Computed values

Formula & Symmetry & System & Theory & Remark & Result & measured \\
\hline
TiSi2 & I4_1/amd, no. 141 & spin polarisation off & DFT (r2SCAN) & - & formation energy -0.55 eV per atom & TiSi2 (Fddd): formation enthalpy = -171 kJ/mol (solute-solvent drop calorimetry) \\
Ga2La4Si5 & P2/m, no. 10 & - & DFT (r2SCAN) & - & volume 23.5 Å³ per atom & - \\
Na2RuO3 & C2/c & - & DFT (r2SCAN) & - & distance to the next valence band of its spin 0.01 eV & - \\
GaNi2Mg & P4/mmm, no. 123 & in the MgPt2Ga lattice & hybrid DFT (HSE06) & - & calculated band gap 0.00 eV & - \\
In2TeSe & P4mm, no. 99 & - & r²SCAN+rVV10 & - & calculated band gap 0.00 eV & - \\
Bi3GaS6 & Cmc21 & - & r²SCAN and r²SCAN+rVV10 & - & static dielectric constant 63.3 & - \\
Cs2LaF5 & Pnma & - & PBE0 & - & calculated least direct gap 9.25 eV; density 4.66 g/cm³; energy above competing phases -16 meV/atom & - \\
SnSrSe2 & Cm, no. 8 & - & r²SCAN+rVV10 & - & electrons per atom (filled shells, Sn 5s) 1.9; band centre from the valence band top (filled shells, Sn 5s) -6.17 eV; electrons per atom (filled shells, Sn 5p) 1.8; electrons per atom (filled shells, Se 4p) 4.9; band centre from the valence band top (filled shells, Se 4p) -2.92 eV & - \\
InPt2Zr2Sb & I-42d, no. 122 & n-type carriers & HSE06+SOC & - & Seebeck coefficient at 600 K (doping 1e+18 per cm³) -666 μV/K; Seebeck coefficient at 600 K (doping 1e+19 per cm³) -468 μV/K; Seebeck coefficient at 600 K (doping 1e+20 per cm³) -271 μV/K; Seebeck coefficient at 600 K (doping 1e+21 per cm³) -94 μV/K & - \\
amorphous SiO2/HfO2 stack with a layer of lithium oxide & - & - & DFT (r2SCAN) & a learned potential made the glass & threshold shift -0.852 V; added thickness 0.933 Å; energy per cation from its crystalline oxide -0.666 eV & - \\
V6Mn5Ru & Immm & - & DFT (r2SCAN) & - & states at the Fermi level 0.50 per eV per atom & - \\
Sn2CaO3 & Pnma, no. 62 & scheme: MBD-FI, parts: layers & HSE06+MBD-FI (on r²SCAN+rVV10's structures) & - & exfoliation energy in HSE06+MBD-FI 33.1 meV/Å² & - \\
CuAg5 & P-3m1, no. 164 & Mn dopant on a Cu site, on 1 of 4 sublattice sites & DFT (r2SCAN) & doubtful & substitution energy -0.28 eV & - \\
I4/mmm MoSi2(001) on Pnma Zr3N4(100) & - & - & r²SCAN+rVV10 with HSE06 band edges & this method failed a lab check: a barrier's change between two metals on one substrate & electron barrier 0.15 eV; hole barrier 1.81 eV & - \\
cubic Y2O3 & Ia-3 & Zn on Y's site, site 24d at 0.28 0 0.25 & r²SCAN with HSE06 band edges & - & zero phonon line (electron capture at charge 0) 4.22 eV; relaxation energy (electron capture at charge 0) 1.06 eV; mean phonon energy (electron capture at charge 0) 49 meV; lower bound on the Huang Rhys factor (electron capture at charge 0) 21.6; classical barrier to nonradiative capture (electron capture at charge 0) 2.38 eV; emission peak if radiative (electron capture at charge 0) 3.17 eV & - \\
orthorhombic InS (010) contacted by hexagonal La (0001) & - & - & r²SCAN+rVV10 with HSE06 band edges & this method failed a lab check: a barrier's change between two metals on one substrate & electron barrier 0.57 eV; hole barrier 1.31 eV & - \\